Simulation summary

Compound & Symmetry & experimental value & Method & Spin moment per Mn atom [Bohr magnetons] \\
\hline
hexagonal yttrium manganate & P6$_{3}$cm, #185 & ordered moment 3.09 μB (hexagonal ferroelectric, for Mn, 1.5 K, neutron powder diffraction) & revTPSS & 3.08 \\